First-principles data

Rb2TeI4Br2 (space group C2/m, no. 12); r2SCAN + SOC; spin splitting of the valence band 0.00 meV; linear spin-splitting coefficient for holes 0.00 eV Å; spin splitting of the conduction band 0.00 meV; spin-splitting parameter α of the conduction band 0.00 eV Å
LiMnFeF6 (space group P321, no. 150); r2SCAN+U; mass-specific isochoric heat capacity at 298 K 0.818 J/g·K
BaLaThAu3Bi4 (space group Cc), temperature: 300, bands: hse06, carriers: holes, doping: 19; AMSET without the carriers' screening of phonons (r2SCAN's bands fitted to HSE06's, with spin-orbit coupling); AMSET-predicted Seebeck coefficient α at nh = 10¹⁹ cm⁻³ and T = 300 K 324 μV K⁻¹; AMSET power factor S²σ at optimal hole doping at 300 K 29.3 μW/(cm K²); peak thermoelectric power factor (PF) for holes along the most favorable axis calculated with AMSET at 300 K 32.4 μW/(cm K²); thermoelectric power factor (PF) anisotropy ratio, best/worst axis, with hole doping optimized for the best axis (AMSET, T = 300 K) 1.3; peak p-type ZT at 300 K with an assumed lattice thermal conductivity 0.57
ZnGa2STe2Se (space group P1); GGA-PBEsol (remark: doubtful); low-frequency dielectric constant 12
CaLaFeVO6 (space group P1, no. 1); r2SCAN+U; maximum spin moment within an atomic sphere 3.93 Bohr magnetons
Rh5GeSi2 (space group Pbam, no. 55); r²SCAN; Im ε_inter at ħω = 3 eV 14; Im ε_inter at ħω = 5 eV 8.4
boric oxide (B2O3) (space group Ia-3, no. 206); r²SCAN; bulk modulus 3 GPa [expt.: B2O3 (Cmc21): bulk modulus = 169 GPa (powder, synchrotron X-ray diffraction in a diamond anvil cell)]
Sr3GeO5 (space group I4cm); r²SCAN; energy above the ground-state hull 24 meV atom⁻¹; cohesion energy 5.38 eV/atom; mass per unit volume 5.18 g/cm3
TiFeAl5 (space group P4/mmm, no. 123); r²SCAN; Ti 3d partial density of states at the Fermi level per eV per Ti atom 0.91; Fe 3d partial density of states at the Fermi level per eV per Fe atom 0.94; Al 3p partial density of states at the Fermi level per eV per Al atom 0.16
Ti2WC2 (space group R3m); HSE; bulk modulus 267 GPa
LaPd2Al2 (space group P4/nmm, no. 129); r2SCAN, from the optical spectrum; Drude plasma frequency 4.34 eV
Ag5Si2Te7 (space group C2, no. 5); r2SCAN+rVV10; first-neighbor distance r(Si–Te) 2.51 Å; first-neighbor distance r(Ag–Te) 2.73 Å
antifluorite dimagnesium germanide (space group Fm-3m, no. 225); r2SCAN0; θ_Debye 481 K [expt.: Debye temperature = 363 K]
La2ZnPtO6 (space group C2/m, no. 12); HSE; computed Eg 3.4 eV
BiCu3O2(SeO3)2I (space group Pmmn); r2SCAN+rVV10 shifted to the HSE06 gap; computed absorption threshold measured from the band-gap energy 0.24 eV; direct optical absorption onset E_onset at 10 μm⁻¹ 2.82 eV; coefficient of direct absorption for 589 nm light 0.00 per μm; limiting efficiency of a 0.5-micrometre-thick solar cell based on the direct absorption spectrum 8.4 %
MgSc2O (space group R-3m, no. 166); SevenNet-l3i5 (machine-learned potential); shear modulus (VRH average) 47.63 GPa; Young's modulus E in the Hill approximation 125.5 GPa; c11 201.1 GPa; c12 109.3 GPa; c13 54.54 GPa; c33 200.8 GPa
HgGaCl4 (space group P-1, no. 2); HSE; computed Eg 3.9 eV
Mn2(SO3)(OH)2 (space group Pnma); r2SCAN+U; first-neighbor distance r(H–O) 0.97 Å; first-neighbor distance r(S–O) 1.53 Å; first-neighbor distance r(Mn–O) 2.14 Å
LaCuGe2 (space group Cmcm, no. 63); r²SCAN; reflectance (λ = 450 nm) 49 %; reflectance (λ = 550 nm) 55 %; reflectance (λ = 633 nm) 56 %; reflectance (λ = 650 nm) 56 %
SrMg5Bi4 (space group P-3m1), at 300 K; r2SCAN+rVV10; cubic-to-harmonic force ratio in percent at classical thermal displacements 24; percentage share of four-phonon interactions in the scattering of heat-conducting phonons 16; coherences' conductivity κC as a percentage of total lattice thermal conductivity 10
Rh3InBi2 (space group P6/mmm, no. 191); r2SCAN+rVV10; cell volume per atom 21 Å³/atom
hexagonal lanthanum(III) oxide (space group P-3m1, no. 164), nitrogen on the oxygen site paired with strontium on the lanthanum site; HSE (remark: N_O–Sr_La(+6) may not be converged; the host may rearrange around N_O(+7); N_O(+7) may not be converged; the host may rearrange around Sr_La(+1)); Eb (> 0 is attractive) for Fermi level at the host's own trapped hole's level 0.71 eV
La2PoO2 (space group I4/mmm, no. 139); r²SCAN; electron effective mass mn* (density of states) 4.3 m_e; Nc at 300 K 2.2e+20 per cm³; spacing of the two lowest CBs 0.23 eV; effective mass of holes 0.50 m_e; hole density-of-states effective mass 2.9 m_e; 300 K effective density of valence-band states NV 1.2e+20 per cm³
Ba4CaMn2O9 (space group P321, no. 150); r2SCAN+U; energy above the ground-state hull 0.0 meV atom⁻¹; mass per unit volume 5.76 g/cm3
CaNiRuGe2 (space group I-4m2); r²SCAN; first-neighbor distance r(Ni–Ge) 2.40 Å; first-neighbor distance r(Ru–Ge) 2.40 Å; first-neighbor distance r(Ca–Ge) 3.15 Å
Ca3Pd2 (space group R-3, no. 148), (11-26) surface plane, terminated by Ca (out of Ca3Pd), with Ca2Pd (out of Ca3Pd) and Ca3Pd4 beneath; r²SCAN; specific surface energy 0.8 J/m2
RbCO2N5 (space group Cc, no. 9), free carriers (electrons); r2SCAN + SOC (remark: The electrons are so heavy that they may hop rather than move in bands, which the calculation assumes); Seebeck coefficient at 900 K and a carrier concentration of 1e+18 cm⁻³ -825 μV K⁻¹; Seebeck coefficient at 900 K and a carrier concentration of 1e+19 cm⁻³ -626 μV K⁻¹; Seebeck coefficient at 900 K and a carrier concentration of 1e+20 cm⁻³ -428 μV K⁻¹; Seebeck coefficient at 900 K and a carrier concentration of 1e+21 cm⁻³ -224 μV K⁻¹
Cu2ZnSnSe3S (space group P1, no. 1), antimony on the tin site, in the growth that favours it most; r2SCAN with HSE06 band edges; E_f(q = +1, EF = E_VBM) 0.31 eV; E_f(q = 0, EF = E_VBM) 0.86 eV; E_f(q = -1, EF = E_VBM) 1.80 eV
BaAgTeF (space group P4/nmm), N on Te's site; r2SCAN+rVV10 with HSE06 band edges (remark: further charges may be stable); (-/0) acceptor level above the valence band 0.82 eV; (-/0) acceptor level below the conduction band 1.70 eV
Sr5Ca2Sn3N2 (space group Cmmm, no. 65); r²SCAN; average Sr Bader charge 1.33 e; average Ca Bader charge 1.33 e; average Sn Bader charge -1.76 e; average N Bader charge -2.02 e
C22H25Br2NO2S2Si (space group P-1, no. 2); rVV10; hole effective mass mh* harmonically averaged over directions 3.507 m_e
ScMgAu2Ga2 (space group P-3m1, no. 164); r²SCAN; formation enthalpy -0.6 eV/atom